Simulation summary

α-tungsten carbide, +3% biaxial strain in the (0001) plane
functional: DFT (PBEsol)
remark: without LO-TO splitting
top optical phonon: 584 cm⁻¹

BiInLi2S4 (space group P2/m, #10)
functional: r2SCAN meta-GGA
remark: without LO-TO splitting
top optical phonon: 291 cm⁻¹

BeF5K3 (space group I4/mcm, #140)
functional: r²SCAN+rVV10
remark: without LO-TO splitting
top optical phonon: 845 cm⁻¹

half-Heusler titanium cobalt antimonide, at 2 GPa
functional: AM05
remark: doubtful: the differences between the cells may be largely numerical noise or rounding; without LO-TO splitting
top optical phonon: 264 cm⁻¹
observed: TiCoSb (half-Heusler, F-43m) at ambient pressure: highest zone-centre phonon 264 cm⁻¹ (300 K, Raman spectroscopy)

CaGaHSi (space group P3m1, #156), +1.5% biaxial strain in the (0001) plane
functional: DFT (PBEsol)
remark: without LO-TO splitting
top optical phonon: 1155 cm⁻¹

CHfW (space group P3m1, #156)
functional: PET-MAD-S 1.6 (machine-learned potential)
remark: without LO-TO splitting
top optical phonon: 632 cm⁻¹

rhombohedral Sb (space group R-3m), -1% biaxial strain in the (0001) plane
functional: DFT (PBE)
remark: without LO-TO splitting
top optical phonon: 151 cm⁻¹
observed: Sb (R-3m): highest zone-centre phonon 150 cm⁻¹ (at room temperature, by Raman spectroscopy, on crystalline antimony of 99.999% purity)

rock salt zirconium carbide (space group Fm-3m, #225), at 1.5 GPa
functional: DFT (PBEsol)
remark: without LO-TO splitting
top optical phonon: 447 cm⁻¹
observed: ZrC (Fm-3m) at ambient pressure: zone-centre TO phonon 13 THz (zone-centre optical mode, TO and LO not distinguished)